First-principles data

- T′-La2CuO4 (I4/mmm): hybrid DFT (HSE06) Young's modulus calculated with HSE06 171 GPa, modulus of rigidity from HSE06 66 GPa, incompressibility 139 GPa; vs experiment: La2CuO4 (Cmce): Young's modulus = 152 GPa (ceramic, corrected to zero porosity), shear modulus = 62.92 GPa (ceramic, corrected to zero porosity); La2CuO4 (orthorhombic, Cmce): bulk modulus = 135 GPa (powder, neutron diffraction)
- MgBe₃O₄ (Cmc2₁, no. 36): hybrid DFT (HSE06) Young's modulus calculated with HSE06 314 GPa, modulus of rigidity from HSE06 127 GPa, K_HSE06 201 GPa, specific modulus 99.7 GPa cm³/g
- spiroffite-type Co₂Te₃O₈: hybrid DFT (HSE06) Young's modulus calculated with HSE06 65 GPa, modulus of rigidity from HSE06 25 GPa, K_HSE06 48 GPa, specific modulus 12.0 GPa cm³/g; vs experiment: bulk modulus = 40 GPa (powder, synchrotron X-ray diffraction in neon)